Calculated properties

Task: estimate the r2SCAN meta-GGA result for Cr2 S2 Te1 (space group P-1).
Answer: volume per atom 20.3 Å3/atom

Experiment gives Os (P63/mmc) a volume of 13.99 Å³/atom (diffraction).
Q: What does revTPSS give for hcp osmium?
A: The volume per atom is 13.9 Å3/atom.